Task: estimate the r2SCAN meta-GGA result for BaPr₂Ti₃O₁₀ [Cmcm].
Answer: atomic volume 13.2 Å³/atom

Q: What does r2SCAN meta-GGA give for Pd₅In₃ [Cmmm]?
A: The atomic volume is 16.7 Å³/atom.
When Pd5In3 (Pbam) is measured, the volume is 16.35 Å³/atom (diffraction).

Task: estimate the r2SCAN meta-GGA result for RuRh6Zn [P4/mmm].
Answer: atomic volume 13.7 Å³/atom

Task: estimate the r2SCAN meta-GGA result for Lu₂NiAl₄Si₂ [I4/mmm].
Answer: atomic volume 17.2 Å³/atom

Task: estimate the r2SCAN meta-GGA result for LaGaO₃ [Pm-3m].
Answer: atomic volume 11.7 Å³/atom
In experiments on LaGaO3 (Pnma), the volume is 11.78 Å³/atom (diffraction).

Q: What does HSEsol give for Mn₂AlGe [I4mm]?
A: The atomic volume is 12.8 Å³/atom.

Task: estimate the DFT (PBEsol) result for Cd₂HfO₄ [C2/m] ((001) plane strained biaxially by +0.75%).
Answer: atomic volume 13.6 Å³/atom

Task: estimate the r2SCAN meta-GGA result for Pt₂CuZn [I4/mmm].
Answer: atomic volume 13.8 Å³/atom

Task: estimate the MACE-MPA-0 (machine-learned potential) result for La2CuP2O [C2/m] (-0.5% biaxial strain in the (001) plane).
Answer: atomic volume 19.9 Å³/atom

Task: estimate the PET-OMat-S (machine-learned potential) result for FePd2Au [P4/mmm].
Answer: atomic volume 15.2 Å³/atom

Q: What does PET-OMAD-S+D3(BJ) (machine-learned potential) give for BiSbSeTe₂ [P2/m]?
A: The atomic volume is 28.9 Å³/atom.

Q: What does DFT (PBEsol) give for CuZr [Pm-3m]?
A: The atomic volume is 16.8 Å³/atom.

Q: What does r2SCAN+rVV10 give for C₁₆H₁₃FN₂O₂ [P-1]?
A: The atomic volume is 9.6 Å³/atom.

Task: estimate the r2SCAN meta-GGA result for HfNbONS₂ [P2₁].
Answer: atomic volume 14.8 Å³/atom

Q: What does optB88-vdW give for Zr2TaVGe2 [Immm]?
A: The atomic volume is 18.0 Å³/atom.

Q: What does PET-OMat-S (machine-learned potential) give for MgPb₃S₄ [C2/m] ((001) plane strained biaxially by -1%)?
A: The atomic volume is 24.5 Å³/atom.

Task: estimate the DFT (PBEsol) result for PtZnF₄ [I-4].
Answer: atomic volume 13.6 Å³/atom

Task: estimate the r2SCAN meta-GGA result for Ba2AuIn2 [Amm2].
Answer: atomic volume 33.7 Å³/atom

Q: What does DFT (PBEsol) give for MnAg4Sn [R3m]?
A: The atomic volume is 18.5 Å³/atom.

Q: What does TPSSh give for Ba₂AgAs [R-3m]?
A: The atomic volume is 40.6 Å³/atom.

Q: What does r2SCAN meta-GGA give for Sc3GaO [Pm-3m]?
A: The atomic volume is 16.3 Å³/atom.

Task: estimate the LAK result for Pd₃Pt₃GeSi₂ [P-6].
Answer: atomic volume 15.3 Å³/atom

Task: estimate the r2SCAN+rVV10 result for Ba₄PuS₆ [R-3c].
Answer: atomic volume 29.4 Å³/atom

Q: What does rVV10 give for C₃₈H₅₂N₂Se₂ [P-1]?
A: The atomic volume is 8.6 Å³/atom.

Task: estimate the r2SCAN meta-GGA result for MnGa₂PuO₈ [Cmmm].
Answer: atomic volume 10.8 Å³/atom

Q: What does r2SCAN+rVV10 give for Tl₂PbHgBr₄ [C2/m]?
A: The atomic volume is 32.7 Å³/atom.

Q: What does r2SCAN+rVV10 give for ScGaSb₂ [P3m1]?
A: The atomic volume is 26.8 Å³/atom.

Task: estimate the PET-OMat-S (machine-learned potential) result for MnFeNi₂ [Pmmm] (remark: not the ground state; doubtful: it relaxed to a cell whose proportions differ from the given one's by over 8%).
Answer: atomic volume 11.7 Å³/atom

Q: What does r2SCAN meta-GGA give for Ta2MnFe [Fm-3m]?
A: The atomic volume is 14.2 Å³/atom.

Task: estimate the r2SCAN meta-GGA result for K₂BaSb₂O₇ [I4/mmm].
Answer: atomic volume 14.7 Å³/atom

Q: What does DFT (PBEsol) give for Fe2Cr3S8 [R3m] (remark: doubtful)?
A: The atomic volume is 15.8 Å³/atom.

Task: estimate the r2SCAN meta-GGA result for KZn₂(BO₃)Cl₂ [R32].
Answer: atomic volume 20.7 Å³/atom